r2SCAN predicts that Cs3Na2Ti8O18 [Cm, monoclinic] has a largest site-resolved magnetic moment of 0.22 μ_B, a μ_0M_s of 0.03 T, an unsigned degree of spin polarisation at EF of 97 % and a min(E_non-FM) − EFM of 7 meV per magnetic atom.
r2SCAN predicts that Fe4Al [I4/m] has a largest site-resolved magnetic moment of 2.69 μ_B, a μ_0M_s of 1.95 T, an unsigned degree of spin polarisation at EF of 49 % and a min(E_non-FM) − EFM of 177 meV per magnetic atom.
r2SCAN+U gives ZnNi4NbO8 [R3m] a largest site-resolved magnetic moment of 1.74 μ_B, a μ_0M_s of 0.23 T, an unsigned degree of spin polarisation at EF of 100 % and a min(E_non-FM) − EFM of -20 meV per magnetic atom.
HSE06 gives Mg9Ni6Ga4O21 [P1, triclinic] (remark: the magnetic order is undecided) a largest site-resolved magnetic moment of 1.69 μ_B, a μ_0M_s of 0.00 T and a min(E_non-FM) − EFM of -21 meV per magnetic atom.
r2SCAN predicts that Cd31RuO16Te16 [C2, monoclinic] (remark: the magnetic order is undecided) has a largest site-resolved magnetic moment of 2.02 μ_B, a μ_0M_s of 0.00 T and a min(E_non-FM) − EFM of -2 meV per magnetic atom.
r2SCAN gives Mo3MnB4 [Pm, monoclinic] a largest site-resolved magnetic moment of 2.91 μ_B, a μ_0M_s of 0.00 T, an unsigned degree of spin polarisation at EF of 0.00 % and a min(E_non-FM) − EFM of -80 meV per magnetic atom.
r2SCAN gives PtCrO4 [I41md, tetragonal] a largest site-resolved magnetic moment of 1.94 μ_B, a μ_0M_s of 0.38 T, an unsigned degree of spin polarisation at EF of 100 % and a min(E_non-FM) − EFM of 47 meV per magnetic atom.
r2SCAN gives LuFe4Al8 [I4/mmm, tetragonal] a largest site-resolved magnetic moment of 1.95 μ_B, a μ_0M_s of 0.43 T, an unsigned degree of spin polarisation at EF of 46 % and a min(E_non-FM) − EFM of 5 meV per magnetic atom. In experiments on it, the ordered moment is 1.3 μB (for Fe).